Computed values

We ran PBEsol on WY6O12 (space group R-3, #148) (+2.4% uniaxial strain parallel to [0001]) and found that its lowest ω_opt(Γ) (< 0 if imaginary) is 110.1 cm^-1.
When La on Sr's site in Sr3Al2P4 (space group C2/c) (site 4e at 0 0.1 0.25, in the growth that favours it most) is calculated with r²SCAN with HSE06 band edges, the ΔE_f(q = +1) with the Fermi energy at the VBM is -0.83 eV, the ΔE_f(q = -1) with the Fermi energy at the VBM is 3.20 eV and the ΔE_f(q = -2) with the Fermi energy at the VBM is 5.71 eV.
When CdGaON (space group Pca21) is calculated with r2SCAN, the strongest IR peak position is 472 cm^-1, the absolute infrared intensity of the most intense band is 721 km/mol, the IR intensity summed over all modes is 2914 km/mol and the highest polar LO phonon frequency is 704 cm^-1.
When p-type conduction in Bi2Sr5O2 (space group P4/mmm, #123) is calculated with r²SCAN + spin-orbit coupling (remark: The undoped crystal's own electrons and holes change the coefficient by 10 μV/K or more up to 10¹⁸ per cm³ at 600 K and up to 10¹⁹ at 900 K, and the second set's often at heavier doping and lower temperature too. Those values hang on the gap, and on giving electrons and holes the same relaxation time. r2SCAN usually makes a gap too narrow. HSE06 gives these bands a gap of 0.63 eV), the Seebeck coefficient α for a doping density of 1e+18/cm³ at 600 K is 399 μV K⁻¹, the Seebeck coefficient α for a doping density of 1e+19/cm³ at 600 K is 235 μV K⁻¹ and the Seebeck coefficient α for a doping density of 1e+20/cm³ at 600 K is 112 μV K⁻¹.
When Mo4Nd2TlLiO16 (space group C2/c, #15) is calculated with r2SCAN (remark: 4f levels left out), the energy above hull (E_hull) is 0.0 meV atom⁻¹, the density is 5.59 g/cm³ and the formation energy per atom including spin-orbit coupling is -2.505 eV atom⁻¹.
When the Sn_In-Cd_In associate in zinc-blende InP is calculated with HSE06, the total magnetic moment in charge state 0 is 0 μB.
When CuTlNaBr3 (space group P21/m, #11) is calculated with r²SCAN+rVV10, the electron effective mass for density of states calculations is 0.65 m0, the CB effective density of states at 300 K is 1.3e+19 per cm³, the energy separation to the next conduction band is 0.55 eV, the effective mass of holes is 6.5 m0, the valence-band density-of-states effective mass is 9.7 m0 and the valence band effective density of states N_v at 300 K is 7.6e+20 per cm³.
When Al3NiRu2 (space group P-3m1, #164) is calculated with r2SCAN, the lowest ω_opt(Γ) (< 0 if imaginary) is 196.3 cm^-1.
We ran r²SCAN+U on VU2Ba3O9 (space group P-3m1, #164) and found that its EFG tensor eigenvalue V_zz for V is -0.162 ×10²¹ V/m², its V-site field-gradient asymmetry parameter is 0.00, its size of the V NMR quadrupolar coupling C_Q is 0.204 MHz and its max. NQR freq. (V) is 0.044 MHz.
When ZnBi2B2O7 (space group Pba2, #32) is calculated with LAK, the elastic stiffness coefficient c33 is 176 GPa, the elastic stiffness coefficient c44 is 59.4 GPa and the elastic stiffness coefficient c66 is 51.2 GPa.
When Sn3Rh4La2 (space group Cmce, #64) is calculated with r2SCAN, the interband imaginary permittivity ε″ at 3 eV is 12 and the interband imaginary permittivity ε″ at 5 eV is 8.9.
We ran r2SCAN on Mg3SrBa3 (space group Cmmm, #65) and found that its plasma energy is 2.16 eV, its v_F,rms is 3.30 ×10⁵ m/s, its bulk resistivity × electron mean free path is 36.9 ×10⁻¹⁶ Ω m², its smallest principal plasma frequency is 1.99 eV, its ħω_p (max) is 2.37 eV and its ρλ along the most favorable axis is 31.4 ×10⁻¹⁶ Ω m².
We ran r2SCAN on CrNi7 (space group Fm-3m) and found that its net magnetization is 0.96 T and its spin polarization at the Fermi level is -24 %.
When CaZn2O10P2 (space group C2/c, #15) is calculated with r2SCAN, the m* of holes at 3° from the normal to (001) is 9.7 m0, the hole effective mass along b is 11 m0 and the hole mass 3° off the a-axis is 16 m0.
When C24H14N2 (space group P21, #4) is calculated with r²SCAN+rVV10, the formation energy from the elements is 0.2 eV atom⁻¹.
We ran r2SCAN on AlInBaF6 (space group P3m1, #156) and found that its theoretical smallest direct band-gap energy E_g,dir is 4.78 eV.
When Zr3C2 (space group P-3m1) is calculated with HSE06, the DOS within ~0.2 eV of E_F is 0.433 states/eV per atom.
We ran PBEsol on Ni2Co3 (space group R-3m, #166) and found that its DOS within ~0.2 eV of E_F is 1.123 states/eV per atom, its spin polarisation near the Fermi level is -72.31 % and its maximum site-projected spin moment is 1.658 μB.
We ran r²SCAN + spin-orbit coupling on electrons as charge carriers in TaBaSe3 (space group P63/mmc, #194) (remark: The undoped crystal's own electrons and holes change the coefficient by 10 μV/K or more up to 10²¹ per cm³ at 300 K, up to 10²¹ at 600 K and up to 10²¹ at 900 K, and the second set's often at heavier doping and lower temperature too. Those values, of which some even have their sign reversed, hang on the overlap, and on giving electrons and holes the same relaxation time. r2SCAN can close a real gap) and found that its Seebeck coefficient α for a doping density of 1e+18/cm³ at 300 K is 3 μV K⁻¹, its Seebeck coefficient α for a doping density of 1e+19/cm³ at 300 K is 3 μV K⁻¹, its Seebeck coefficient α for a doping density of 1e+20/cm³ at 300 K is 4 μV K⁻¹ and its Seebeck coefficient α for a doping density of 1e+21/cm³ at 300 K is 13 μV K⁻¹.
When Ti4SiC2As (space group P-6m2, #187) is calculated with HISS+SOC, the mean atomic volume is 13 Å³/atom.
We ran r2SCAN on RuYH5 (space group Immm, #71) and found that its EFG tensor eigenvalue V_zz for Y is 9.31 ×10²¹ V/m², its Y-site field-gradient asymmetry parameter is 0.24, its EFG tensor eigenvalue V_zz for Ru is 26.0 ×10²¹ V/m², its Ru-site field-gradient asymmetry parameter is 0.24, its size of the Ru NMR quadrupolar coupling C_Q is 289 MHz and its max. NQR freq. (Ru) is 85.7 MHz.
We ran HSE12 on GaCdAsS (space group R3m, #160) (under biaxial strain of +2% in the (0001) plane, other dimensions fixed) and found that its theoretical bandgap energy is 1.5 eV.
When PtW3S6Se2 (space group P3m1, #156) (lattice parameters set to Zr3PtS6Se2 values) is calculated with r²SCAN+rVV10, the avg. NN distance r_NN is 2.497 Å and the avg. NN distance at the W site (6 neighbors) is 2.519 Å.
When Sn2P2Se6 (space group R-3, #148) is calculated with HSE06+D3, the theoretical bandgap energy is 1.4 eV. Experiment gives Sn2P2Se6 (Pc) a band gap of 2.0 eV (77 K).
We ran r²SCAN+U+rVV10 on TiCs2Br4 (space group I4/mmm, #139) and found that its CBM effective mass is 5.00 m0.
We ran r²SCAN+U on VCrNaCl6 (space group P-31c, #163) and found that its shortest Cr–Cl distance is 2.37 Å, its shortest V–Cl distance is 2.48 Å and its shortest Na–Cl distance is 2.82 Å.
When AuCo3Ca2 (space group R-3m, #166) is calculated with LDA, the lowest ω_opt(Γ) (< 0 if imaginary) is 117.6 cm^-1.
We ran HSE06 on Dy4MgS7 (space group Cm) (remark: 4f levels left out) and found that its theoretical bandgap energy is 1.8 eV.
When Bi2DyO4Br (space group P4/mmm, #123) (at 600 kelvin) is calculated with r2SCAN, the third-order force as a percentage of the second-order force for classical thermal displacements is 21, the four-phonon share of heat-carrying phonon scattering in per cent is 16 and the percentage of κ_lat carried by phonon coherences is 10.
We ran r2SCAN on KCdN3O6 (space group R3, #146) and found that its total (electronic + ionic) dielectric constant is 7.
We ran r2SCAN on ordered Cs0.5Rb0.5ZnBi (space group P4mm, #99) and found that its lowest ω_opt(Γ) (< 0 if imaginary) is 27.03 cm^-1.
When Fm-3m Rb2S(110) on F-43m GaAs(110) is calculated with r²SCAN+rVV10, the interfacial work of separation is 0.708 J m⁻², the shortest interfacial contact distance is 2.30 Å and the interface dipole is -2.81 eV.